Simulation summary

| compound | symmetry | system | theory | remark | volume [Å³/atom] | experiment |
|---|---|---|---|---|---|---|
| ScHf5 | P-62m | - | r2SCAN | - | 22.5 | - |
| tetragonal HfVAl6 | P4/mmm | - | r2SCAN | - | 15.7 | - |
| monoclinic C2H6Hg2O6Se2 | C2/c | 6 GPa | rVV10 | - | 11.0 | - |
| trigonal Hf2SnS4Se2 | P3m1 | 0.5 GPa | HSE06+D3 | - | 23.4 | - |
| tetragonal RuSn2 | I4/mcm | - | optB86b-vdW | - | 19.6 | volume = 19.37 Å³/atom (diffraction) |
| YbMgCdP2 | P3m1 | - | r2SCAN | - | 21.3 | - |
| monoclinic HfTiRuPtSb2 | Cc | +2.4% uniaxial strain parallel to [010] | r2SCAN+rVV10 | - | 20.2 | - |
| triclinic Ti5Cr | P-1 | - | PBEsol | - | 15.6 | - |
| tetragonal CaCoNiSi2 | I-4m2 | - | r2SCAN | - | 15.1 | - |
| monoclinic In2AlGa5Te4S4 | Cm | - | PET-OMAD-S+D3(BJ) (machine-learned potential) | - | 24.7 | - |
| CaZrAs2O8 | C2/m | - | HSE06 | - | 14.5 | - |
| monoclinic Rb3YU2Te6 | C2/m | - | r2SCAN+rVV10 | - | 38.4 | - |
| cubic Nb4CuTe8 | F-43m | - | PET-OMat-S (machine-learned potential) | - | 26.6 | - |
| monoclinic ZnN6 | C2 | - | HSE06 | - | 14.9 | - |
| CdHg2In3Sb3Te3 | Cm | - | MACE-MPA-0 (machine-learned potential) | - | 36.5 | - |
| Fr2RaU2O7 | I4/mmm | - | r2SCAN+U | - | 20.0 | - |
| orthorhombic BaGa2Se4 | Cccm | - | vdW-DF2 | - | 32.2 | - |
| hexagonal AgHgAl2O4 | P-6m2 | - | SevenNet-l3i5 (machine-learned potential) | - | 12.0 | - |
| Ba3SiO | Pm-3m | - | PBEsol | - | 29.6 | - |
| SbAsTe3 | C2/m | - | optB86b-vdW | - | 30.5 | - |
| cubic Mg6TiO8 | P4_332 | - | HSE06 | - | 9.8 | - |
| SiSe2 | I-42d | - | PBEsol | - | 25.4 | SiSe2 (Ibam): volume = 28.25 Å³/atom (diffraction) |
| monoclinic PaGe | C2/m | NM calculation | r2SCAN | - | 22.9 | - |
| orthorhombic Si4C3Ge | Pmm2 | biaxially strained by +1% in the (001) plane | rev-vdW-DF2 | - | 12.6 | - |
| trigonal VRu2MoN4 | P3m1 | - | r2SCAN | - | 9.8 | - |
| tetragonal V4Fe4Ir5 | I4/m | - | r2SCAN | - | 12.7 | - |
| trigonal MnNiPdSe6 | P312 | - | r2SCAN+rVV10 | not the ground state | 19.7 | - |
| monoclinic B2Al2PSb2As | C2 | - | HSE06 | - | 19.8 | - |
| β-NiAl | - | - | RPBE | - | 12.4 | volume = 11.96 Å³/atom (diffraction) |
| Zr5S4 | I4/m | - | r2SCAN | - | 20.6 | - |